{"formula": "MoO2", "sg": "R3m", "xc": "r²SCAN+U+rVV10", "bulk modulus B0 [GPa]": 112}
{"formula": "MoO₅P", "sg": "P4/n, tetragonal", "xc": "r²SCAN+U+rVV10", "bulk modulus B0 [GPa]": 68}
{"formula": "ScAs₃S₆", "sg": "P2₁/m, monoclinic", "xc": "r²SCAN+rVV10", "bulk modulus B0 [GPa]": 29}
{"formula": "W₂TaTiC₄", "sg": "P-3m1, trigonal", "xc": "DFT (r2SCAN)", "bulk modulus B0 [GPa]": 346}
{"formula": "Au₂Ba₄AsP", "sg": "P2/m, monoclinic", "xc": "r²SCAN+rVV10", "bulk modulus B0 [GPa]": 30}
{"formula": "MnNdB₄", "sg": "Pbam, orthorhombic", "xc": "DFT (r2SCAN)", "bulk modulus B0 [GPa]": 170}
{"formula": "Mn₅Ni₄Mg₆O₂₀", "sg": "C2, monoclinic", "xc": "r²SCAN+U", "bulk modulus B0 [GPa]": 142}
{"formula": "beta′-AgMg", "xc": "B3LYP", "bulk modulus B0 [GPa]": 60, "measured": "bulk modulus 64.8 GPa (beta', single crystal, 350 K, from single-crystal elastic constants)"}
{"formula": "WPt", "sg": "Amm2", "xc": "MACE-MPA-0 (machine-learned potential)", "bulk modulus B0 [GPa]": 304}
{"formula": "aluminate sodalite Al₆Ca₄O₁₂S", "xc": "r²SCAN+rVV10", "bulk modulus B0 [GPa]": 97}
{"formula": "Ca8SnN2", "sg": "Immm", "xc": "r²SCAN+rVV10", "bulk modulus B0 [GPa]": 34}
{"formula": "Ir₆Ta₇", "sg": "R-3m, rhombohedral", "xc": "DFT (r2SCAN)", "bulk modulus B0 [GPa]": 284}
{"formula": "cubic scandium fluoride", "xc": "hybrid DFT (HSE06)", "bulk modulus B0 [GPa]": 97, "measured": "bulk modulus 61 GPa (290 K, neutron powder diffraction)"}
{"formula": "RuCrTa₂", "sg": "P4/mmm, tetragonal", "xc": "DFT (PBEsol)", "bulk modulus B0 [GPa]": 262}
{"formula": "Be₃CdS₃Se", "sg": "Amm2, orthorhombic", "xc": "PET-MAD-S 1.6 (machine-learned potential)", "bulk modulus B0 [GPa]": 77}
{"formula": "CuIr₂Tb₂", "sg": "Immm, orthorhombic", "xc": "DFT (r2SCAN)", "bulk modulus B0 [GPa]": 133}
{"formula": "InTiHf₂", "sg": "P4/mmm, tetragonal", "xc": "DFT (r2SCAN)", "bulk modulus B0 [GPa]": 100}
{"formula": "GeAs₂Te₄", "sg": "R-3m, rhombohedral", "xc": "DFT (r2SCAN)", "bulk modulus B0 [GPa]": 27}
{"formula": "Sn₂Ba", "sg": "P-3m1, trigonal", "xc": "DFT (r2SCAN)", "bulk modulus B0 [GPa]": 37}
{"formula": "AlGaNi₄La₂", "sg": "P-3m1, trigonal", "xc": "DFT (r2SCAN)", "bulk modulus B0 [GPa]": 89}
{"formula": "Ti₂Mn₃Co₃O₁₆", "sg": "Cm, monoclinic", "xc": "r²SCAN+U", "bulk modulus B0 [GPa]": 153}
{"formula": "ZnMn₇N₂", "sg": "P4/mmm, tetragonal", "xc": "DFT (r2SCAN)", "bulk modulus B0 [GPa]": 135}
{"formula": "KNbO3", "sg": "Pm-3m", "xc": "revPBE", "bulk modulus B0 [GPa]": 166, "measured": "KNbO3 (Amm2): bulk modulus 142 GPa (high-pressure X-ray diffraction)"}
{"formula": "La₆SbSe₅", "sg": "C2/m, monoclinic", "xc": "r²SCAN+rVV10", "bulk modulus B0 [GPa]": 72}
{"formula": "VAlFeO₅", "sg": "C2/c, monoclinic", "xc": "r²SCAN+U", "bulk modulus B0 [GPa]": 176}
{"formula": "ordered Fe₂Ga₀.₅Al₂.₅", "sg": "P4/mmm, tetragonal", "xc": "DFT (PBEsol)", "bulk modulus B0 [GPa]": 151}
{"formula": "ZnY₂Te₄", "sg": "Pnma, orthorhombic", "xc": "r²SCAN+rVV10", "bulk modulus B0 [GPa]": 44}
{"formula": "Mg2HgSe3", "sg": "Cmc21", "xc": "r²SCAN+rVV10", "bulk modulus B0 [GPa]": 51}
{"formula": "AlGa₄N₂As₃", "sg": "R3m, rhombohedral", "xc": "PET-OMAD-S (machine-learned potential)", "bulk modulus B0 [GPa]": 91}
{"formula": "Pd₂Zr", "sg": "Immm, orthorhombic", "xc": "r²SCAN+rVV10", "bulk modulus B0 [GPa]": 166}
{"formula": "CoYGe₂", "sg": "Cmcm, orthorhombic", "xc": "DFT (r2SCAN)", "bulk modulus B0 [GPa]": 115}
{"formula": "C20H22N4O6S2", "sg": "P-1", "xc": "r²SCAN+rVV10", "bulk modulus B0 [GPa]": 15}